Calculated properties

Ni₇IrPt₄ (space group P3̄m1) was studied in r2SCAN, where its ΔE_hull equals 62 meV/atom, its cohesive energy equals 5.24 eV atom⁻¹, its DOS(EF) equals 0.74 per eV per atom, its γ_bare equals 20.9 mJ/(mol K²), its crystallographic density Dx equals 14.9 g cm⁻³ and its ΔHf (incl. SOC) equals -0.034 eV atom⁻¹.
cubic sodium antimonide (Na3Sb) was studied in r2SCAN+rVV10, where its vibrational entropy at 50 K equals 28.4 J/(mol K), its vibrational entropy at 100 K equals 70.4 J/(mol K), its vibrational entropy at 200 K equals 129.6 J/(mol K), its vibrational entropy at 298 K equals 167.6 J/(mol K), its vibrational entropy at 600 K equals 236.0 J/(mol K) and its vibrational entropy at 1000 K equals 286.8 J/(mol K). As measured, Na3Sb (P63/mmc) has a standard entropy of 176.2 J/(mol K) (298 K).
the MgNi₄As₂(001) surface (space group P4₂/mnm) (5.5 Å film) was studied in PBEsol+DMFT, where its linear specific heat coefficient γ equals 22.617 mJ/(mol K²).
SrBi₂NiSe₅ (space group P2₁/m) was studied in PET-OMat, harmonic, at constant volume, on a structure that the potential relaxed and DFT didn't, where its MLIP harmonic CV(298 K) equals 217.8 J/(mol K).
Y2MgCo2 (space group P4/mbm) was studied in r2SCAN, where its ΔE_hull equals 75 meV/atom, its cohesive energy equals 3.93 eV atom⁻¹, its DOS(EF) equals 0.65 per eV per atom, its γ_bare equals 7.65 mJ/(mol K²) and its crystallographic density Dx equals 5.07 g cm⁻³.
CsCl-type ScCo was studied in r2SCAN+DMFT at 600 K with a fixed double counting, where its magnetic-ion share of the DMFT DOS at the gap edge where that share is smaller (0 if gapless or if a wide band sets the gap) equals 0.00 % and its electronic heat capacity coefficient by DMFT equals 2.42 mJ/(mol K²). Experimentally, it has a Sommerfeld coefficient of 2.96 mJ/(mol K²) (CsCl type).
SrTiNbIr₂ (space group I4̄m2) was studied in r2SCAN, where its ΔE_hull equals 26 meV/atom, its cohesive energy equals 6.05 eV atom⁻¹, its DOS(EF) equals 0.63 per eV per atom, its γ_bare equals 7.40 mJ/(mol K²), its crystallographic density Dx equals 9.81 g cm⁻³ and its ΔHf (incl. SOC) equals -0.618 eV atom⁻¹.
PtTe₂F (space group C2/m) was studied in r2SCAN+rVV10, where its vibrational entropy at 50 K equals 20.4 J/(mol K), its vibrational entropy at 100 K equals 56.8 J/(mol K), its vibrational entropy at 200 K equals 112.4 J/(mol K), its vibrational entropy at 298 K equals 149.2 J/(mol K), its vibrational entropy at 600 K equals 217.2 J/(mol K) and its vibrational entropy at 1000 K equals 267.6 J/(mol K).
La₃Ni₂Si₃ (space group Cmcm) was studied in r2SCAN, harmonic, where its r2SCAN phonon entropy Sph(298 K) equals 279.2 J/(mol K), its frequency of the top phonon branch at Γ at the r2SCAN level, ignoring LO-TO splitting equals 394 1/cm, its r2SCAN most negative phonon frequency (0 if no imaginary modes) equals 0 1/cm, its lowest Γ-point optical phonon frequency (r2SCAN, negative if imaginary) equals 46 1/cm, its mean vibrational frequency from the r²SCAN functional equals 165 1/cm and its r2SCAN ZPE equals 30.7 meV/atom.
Within PBEsol+DMFT, Ti2FePtCo2Al2 (space group P-4m2) is found to have a linear specific heat coefficient γ of 23.096 mJ/(mol K²).
Within r2SCAN, FeCo₂ (space group P2/m) is found to have a ΔE_hull of 58 meV/atom, a cohesive energy of 4.80 eV atom⁻¹, a DOS(EF) of 0.71 per eV per atom, a γ_bare of 5.01 mJ/(mol K²) and a crystallographic density Dx of 8.56 g cm⁻³.
Within r2SCAN, CuZnCr₄Se₈ (space group F4̄3m) is found to have a ΔE_hull of 5 meV/atom, a cohesive energy of 3.61 eV atom⁻¹, a DOS(EF) of 0.36 per eV per atom, a γ_bare of 11.8 mJ/(mol K²) and a crystallographic density Dx of 5.62 g cm⁻³.
Within PBEsol+DMFT, Zr₂RuSi₃ (space group P6₃/mmc) is found to have a linear specific heat coefficient γ of 9.246 mJ/(mol K²).
Within r2SCAN, hcp Sc (space group P63/mmc) is found to have an average linear thermal expansion coefficient at 300 K of 8.085 10⁻⁶/K, a thermodynamic Grüneisen parameter γth at 300 K of 0.804, a Cp (300 K) of 25.08 J/(mol K) and a S(298.15 K) of 34.30 J/(mol K). Experiment gives it a linear thermal expansion coefficient of 10.1 10⁻⁶/K (293 K), a Grüneisen parameter of 1.17 (hcp, lattice part, thermal expansion and heat capacity), a heat capacity of 25.5 J/(mol K) (298.15 K, evaluated compilation) and a standard entropy of 34.644 J/(mol K) (α, 298 K).
Hf₃SiC (space group Cmcm) (element: C) was studied in r2SCAN, harmonic, at constant volume, where its r²SCAN-calculated harmonic lattice heat capacity Cv at 298 K equals 107.5 J/(mol K).
Within r2SCAN+U+rVV10, RbVCl₃ (space group P6₃/mmc) is found to have a heat capacity at constant volume (50 K) of 45.5 J/(mol K), a heat capacity at constant volume (100 K) of 82.0 J/(mol K), a heat capacity at constant volume (200 K) of 109.5 J/(mol K), a heat capacity at constant volume (298 K) of 117.5 J/(mol K), a heat capacity at constant volume (600 K) of 123.0 J/(mol K) and a heat capacity at constant volume (1000 K) of 124.0 J/(mol K).